Q: What does LDA give for rhombohedral Ta₂Cr₃Fe [R-3m]?
A: The calculated energy band gap is 0.00 eV.

Experiment gives unstrained AlSb (sphalerite, F-43m) a band gap of 1.6 eV (298 K).
Q: What does WC give for AlSb [F-43m] (+1.6% biaxial strain in the (110) plane)?
A: The calculated energy band gap is 0.96 eV.

Task: estimate the r2SCANh result for trigonal TeP₂O₆F₂ [P-3] (biaxially strained by -0.5% in the (0001) plane).
Answer: calculated energy band gap 5.08 eV

Task: estimate the HSE result for a (111) film of WMo (about 7 Å thick, with Nb for the outermost W).
Answer: calculated energy band gap 0.00 eV

Task: estimate the HSE result for tetragonal Nb₂Co₂InSb [I-42d].
Answer: calculated energy band gap 0.95 eV

Measurements on ZrS2 (P-3m1) find a band gap of 1.7 eV.
Task: estimate the HSE result for 1T-zirconium disulphide.
Answer: calculated energy band gap 1.67 eV

Task: estimate the HSE result for triclinic KNaLiP₇ [P-1].
Answer: calculated energy band gap 2.73 eV

Task: estimate the GGA-PBEsol result for orthorhombic CaAg₄P₂ [Cmmm] (P = 2.5 GPa).
Answer: calculated energy band gap 0.00 eV

Q: What does r²SCAN give for orthorhombic CoIn₂IO₈ [Cmmm]?
A: The calculated energy band gap is 1.16 eV.

Q: What does HISS give for MgAgZn2 [P4/mmm] (on the lattice of MgPdZn2)?
A: The calculated energy band gap is 0.00 eV.

Q: What does MS-B86bl give for AuCu4 [I4/mmm]?
A: The calculated energy band gap is 0.00 eV.

Q: What does HSE give for monoclinic K₂Pt(NO₂)₃Cl₃ [P2₁/m]?
A: The calculated energy band gap is 4.07 eV.

Q: What does HSE give for Fe2TeS3 [Pm]?
A: The calculated energy band gap is 0.00 eV.

Q: What does HSE give for Sr2FeN2 [C2/m]?
A: The calculated energy band gap is 1.44 eV.

Q: What does HSE give for tetragonal Sr₂Y₂Si₂O [I4/mmm]?
A: The calculated energy band gap is 0.00 eV.

Task: estimate the r²SCAN result for cubic La₃PbB [Pm-3m] (keeping the Tm₃PbB lattice).
Answer: calculated energy band gap 0.00 eV

Measurements on bulk NbS2 (P63/mmc) find a band gap of 0 eV (a metal, no gap).
Q: What does HISS give for a two-dimensional (2D) nanosheet of rhombohedral NbS₂ (niobium(IV) sulfide) [R3m] (thickness of 2 layers)?
A: The calculated energy band gap is 0.00 eV.

Task: estimate the SCAN+rVV10 result for orthorhombic ordered Mg₀.₅Zn₀.₅Na₂SiSe₄ [Amm2] (P = 1 GPa).
Answer: calculated energy band gap 1.61 eV

Task: estimate the GGA-PBEsol result for triclinic ordered Ca₃Al₁.₅Ga₀.₅As₄ [P1].
Answer: calculated energy band gap 0.88 eV

Task: estimate the HSE result for monoclinic Mg₂ZnO₃ [Cc] (biaxially strained by -2.4% in the (001) plane).
Answer: calculated energy band gap 4.28 eV

Q: What does r2SCAN+rVV10 give for tetragonal Ba₅PdSe₄ [I4/mmm]?
A: The calculated energy band gap is 0.65 eV.

Task: estimate the HSE result for the (111) surface of Zr2Ir6B [Fm-3m] (4.6 Å film).
Answer: calculated energy band gap 0.00 eV

Task: estimate the HSE result for monoclinic HgIn₂PbI₄ [C2/m].
Answer: calculated energy band gap 1.80 eV

Task: estimate the r²SCAN result for V-phase Sc₂AlSi₂.
Answer: calculated energy band gap 0.00 eV